Formula  Space group  Case  Functional  Result  experimental value
Ga2Al3As5  C2  -  GGA-PBEsol  lowest optical phonon frequency at Γ (imaginary shown as negative) 90.72 cm⁻¹; orientation-averaged linear thermal expansion coefficient α_L(300 K) 4.575 ×10⁻⁶ K⁻¹; Grüneisen constant γ at room temperature 0.597; heat capacity at constant pressure (300 K) 226.0 J/(mol K); S(298.15 K) 298.0 J/(mol K)  -
L12 TiAl3  Pm-3m  -  GGA-PBEsol  lowest optical phonon frequency at Γ (imaginary shown as negative) 262.7 cm⁻¹; orientation-averaged linear thermal expansion coefficient α_L(300 K) 11.62 ×10⁻⁶ K⁻¹; Grüneisen constant γ at room temperature 1.622; heat capacity at constant pressure (300 K) 90.92 J/(mol K); S(298.15 K) 91.52 J/(mol K)  TiAl3 (I4/mmm): linear thermal expansion coefficient 14 10⁻⁶/K; TiAl3 (γ, I4/mmm): standard entropy 94.6 J/(mol K) (298 K); TiAl3 (I4/mmm): heat capacity 98.38 J/(mol K) (298 K)
Ti2Sn  P63/mmc  -  PET-OMAD-S (machine-learned potential)  lowest optical phonon frequency at Γ (imaginary shown as negative) 51.74 cm⁻¹; orientation-averaged linear thermal expansion coefficient α_L(300 K) 13.32 ×10⁻⁶ K⁻¹; CTE perpendicular to c at room temperature 11.32 ×10⁻⁶ K⁻¹; linear expansion coefficient α_∥c at room temperature 17.34 ×10⁻⁶ K⁻¹; Grüneisen constant γ at room temperature 2.080; heat capacity at constant pressure (300 K) 71.52 J/(mol K)  -
zirconium germanate (ZrGeO4)  I41/a  at 5 GPa  PET-OMAD-S (machine-learned potential)  lowest optical phonon frequency at Γ (imaginary shown as negative) 160.0 cm⁻¹; orientation-averaged linear thermal expansion coefficient α_L(300 K) 4.134 ×10⁻⁶ K⁻¹; Grüneisen constant γ at room temperature 1.012; heat capacity at constant pressure (300 K) 107.70 J/(mol K); S(298.15 K) 94.68 J/(mol K)  -
AlGa2N3  Imm2  -  r²SCAN  lowest optical phonon frequency at Γ (imaginary shown as negative) 181.4 cm⁻¹; orientation-averaged linear thermal expansion coefficient α_L(300 K) 3.336 ×10⁻⁶ K⁻¹; Grüneisen constant γ at room temperature 0.811; heat capacity at constant pressure (300 K) 99.90 J/(mol K); S(298.15 K) 83.34 J/(mol K)  -
Ti3Al  Pmmn  -  r²SCAN  lowest optical phonon frequency at Γ (imaginary shown as negative) 131.3 cm⁻¹; orientation-averaged linear thermal expansion coefficient α_L(300 K) 7.638 ×10⁻⁶ K⁻¹; Grüneisen constant γ at room temperature 1.220; heat capacity at constant pressure (300 K) 93.24 J/(mol K); S(298.15 K) 103.80 J/(mol K)  Ti3Al (D0_19, P63/mmc): linear thermal expansion coefficient 12 10⁻⁶/K
MgPtIn  F-43m  -  PET-OMAD-S (machine-learned potential)  lowest optical phonon frequency at Γ (imaginary shown as negative) 137.8 cm⁻¹; orientation-averaged linear thermal expansion coefficient α_L(300 K) 11.05 ×10⁻⁶ K⁻¹; Grüneisen constant γ at room temperature 1.521; heat capacity at constant pressure (300 K) 72.54 J/(mol K); S(298.15 K) 115.65 J/(mol K)  -
In5P3As2  I-4m2  -  PET-OMAD-S (machine-learned potential)  lowest optical phonon frequency at Γ (imaginary shown as negative) 45.03 cm⁻¹; orientation-averaged linear thermal expansion coefficient α_L(300 K) 4.216 ×10⁻⁶ K⁻¹; Grüneisen constant γ at room temperature 0.528; heat capacity at constant pressure (300 K) 231.6 J/(mol K); S(298.15 K) 357.8 J/(mol K)  -
Nb2TaMo  Pmmm  -  PET-OMAD-S (machine-learned potential)  lowest optical phonon frequency at Γ (imaginary shown as negative) 125.8 cm⁻¹; orientation-averaged linear thermal expansion coefficient α_L(300 K) 7.713 ×10⁻⁶ K⁻¹; Grüneisen constant γ at room temperature 1.747; heat capacity at constant pressure (300 K) 96.60 J/(mol K); S(298.15 K) 142.72 J/(mol K)  -
Hf2O  P-3m1  -  r²SCAN  lowest optical phonon frequency at Γ (imaginary shown as negative) 98.00 cm⁻¹; orientation-averaged linear thermal expansion coefficient α_L(300 K) 8.060 ×10⁻⁶ K⁻¹; CTE perpendicular to c at room temperature 7.494 ×10⁻⁶ K⁻¹; linear expansion coefficient α_∥c at room temperature 9.193 ×10⁻⁶ K⁻¹; Grüneisen constant γ at room temperature 1.866; heat capacity at constant pressure (300 K) 69.33 J/(mol K)  -
InAl3N3P  Pm  -  GGA-PBEsol  lowest optical phonon frequency at Γ (imaginary shown as negative) 114.7 cm⁻¹; orientation-averaged linear thermal expansion coefficient α_L(300 K) 4.016 ×10⁻⁶ K⁻¹; Grüneisen constant γ at room temperature 0.778; heat capacity at constant pressure (300 K) 144.88 J/(mol K); S(298.15 K) 129.36 J/(mol K)  -
Ba2AsCl  R-3m  -  PET-OMAD-S (machine-learned potential)  lowest optical phonon frequency at Γ (imaginary shown as negative) 72.36 cm⁻¹; orientation-averaged linear thermal expansion coefficient α_L(300 K) 27.49 ×10⁻⁶ K⁻¹; Grüneisen constant γ at room temperature 1.866; heat capacity at constant pressure (300 K) 102.48 J/(mol K); S(298.15 K) 187.92 J/(mol K)  -
GaAlAsBi  P3m1  -  r²SCAN  lowest optical phonon frequency at Γ (imaginary shown as negative) 48.74 cm⁻¹; orientation-averaged linear thermal expansion coefficient α_L(300 K) 5.658 ×10⁻⁶ K⁻¹; CTE perpendicular to c at room temperature 5.474 ×10⁻⁶ K⁻¹; linear expansion coefficient α_∥c at room temperature 6.027 ×10⁻⁶ K⁻¹; Grüneisen constant γ at room temperature 0.666; heat capacity at constant pressure (300 K) 93.36 J/(mol K)  -
RhPt3  Pmmm  -  PET-OMAD-S (machine-learned potential)  lowest optical phonon frequency at Γ (imaginary shown as negative) 87.89 cm⁻¹; orientation-averaged linear thermal expansion coefficient α_L(300 K) 8.047 ×10⁻⁶ K⁻¹; Grüneisen constant γ at room temperature 2.405; heat capacity at constant pressure (300 K) 97.64 J/(mol K); S(298.15 K) 148.88 J/(mol K)  -
Cd2AgGaTe4  I-42m  -  GGA-PBEsol  lowest optical phonon frequency at Γ (imaginary shown as negative) 32.31 cm⁻¹; orientation-averaged linear thermal expansion coefficient α_L(300 K) 5.568 ×10⁻⁶ K⁻¹; Grüneisen constant γ at room temperature 0.597; heat capacity at constant pressure (300 K) 194.56 J/(mol K); S(298.15 K) 368.80 J/(mol K)  -
CaB2C2  I4/mcm  -  GGA-PBEsol  lowest optical phonon frequency at Γ (imaginary shown as negative) 206.3 cm⁻¹; orientation-averaged linear thermal expansion coefficient α_L(300 K) 6.957 ×10⁻⁶ K⁻¹; Grüneisen constant γ at room temperature 1.018; heat capacity at constant pressure (300 K) 69.35 J/(mol K); S(298.15 K) 54.95 J/(mol K)  -
MgScIrRh  F-43m  -  PET-OMAD-S (machine-learned potential)  lowest optical phonon frequency at Γ (imaginary shown as negative) 151.8 cm⁻¹; orientation-averaged linear thermal expansion coefficient α_L(300 K) 10.32 ×10⁻⁶ K⁻¹; Grüneisen constant γ at room temperature 1.816; heat capacity at constant pressure (300 K) 93.60 J/(mol K); S(298.15 K) 122.80 J/(mol K)  -
CdSnBiSb  I212121  -  r²SCAN  lowest optical phonon frequency at Γ (imaginary shown as negative) 24.87 cm⁻¹; orientation-averaged linear thermal expansion coefficient α_L(300 K) 4.359 ×10⁻⁶ K⁻¹; Grüneisen constant γ at room temperature 0.464; heat capacity at constant pressure (300 K) 97.48 J/(mol K); S(298.15 K) 191.80 J/(mol K)  -
Zr4BN3  Pm-3m  -  PET-OMAD-S (machine-learned potential)  lowest optical phonon frequency at Γ (imaginary shown as negative) 189.5 cm⁻¹; orientation-averaged linear thermal expansion coefficient α_L(300 K) 6.821 ×10⁻⁶ K⁻¹; Grüneisen constant γ at room temperature 1.692; heat capacity at constant pressure (300 K) 156.48 J/(mol K); S(298.15 K) 145.44 J/(mol K)  -
alpha-cadmium sulphate (CdSO4)  -  at 4 GPa  r²SCAN  lowest optical phonon frequency at Γ (imaginary shown as negative) 65.12 cm⁻¹; orientation-averaged linear thermal expansion coefficient α_L(300 K) 8.930 ×10⁻⁶ K⁻¹; Grüneisen constant γ at room temperature 1.123; heat capacity at constant pressure (300 K) 100.02 J/(mol K); S(298.15 K) 117.96 J/(mol K)  CdSO4 (Pmn21) at ambient pressure: heat capacity 99.6 J/(mol K) (298.15 K, calorimetry), standard entropy 123.39 J/(mol K) (298 K)
RhAl3  Pm-3m  -  GGA-PBEsol  lowest optical phonon frequency at Γ (imaginary shown as negative) 141.8 cm⁻¹; orientation-averaged linear thermal expansion coefficient α_L(300 K) 14.48 ×10⁻⁶ K⁻¹; Grüneisen constant γ at room temperature 2.439; heat capacity at constant pressure (300 K) 92.88 J/(mol K); S(298.15 K) 107.80 J/(mol K)  -
chalcopyrite copper gallium diselenide (CuGaSe2)  -  at 2 GPa  PET-OMAD-S (machine-learned potential)  lowest optical phonon frequency at Γ (imaginary shown as negative) 55.92 cm⁻¹; orientation-averaged linear thermal expansion coefficient α_L(300 K) 6.465 ×10⁻⁶ K⁻¹; Grüneisen constant γ at room temperature 0.799; heat capacity at constant pressure (300 K) 94.56 J/(mol K); S(298.15 K) 145.36 J/(mol K)  CuGaSe2 (chalcopyrite, I-42d) at ambient pressure: linear thermal expansion coefficient 13 10⁻⁶/K (along a)
Ga4PAs3  Pm  -  r²SCAN  lowest optical phonon frequency at Γ (imaginary shown as negative) 64.71 cm⁻¹; orientation-averaged linear thermal expansion coefficient α_L(300 K) 6.082 ×10⁻⁶ K⁻¹; Grüneisen constant γ at room temperature 0.812; heat capacity at constant pressure (300 K) 183.52 J/(mol K); S(298.15 K) 241.60 J/(mol K)  -
B19 VPt  Pmma  -  PET-OMAD-S (machine-learned potential)  lowest optical phonon frequency at Γ (imaginary shown as negative) 97.13 cm⁻¹; orientation-averaged linear thermal expansion coefficient α_L(300 K) 8.153 ×10⁻⁶ K⁻¹; Grüneisen constant γ at room temperature 2.147; heat capacity at constant pressure (300 K) 47.42 J/(mol K); S(298.15 K) 62.40 J/(mol K)  -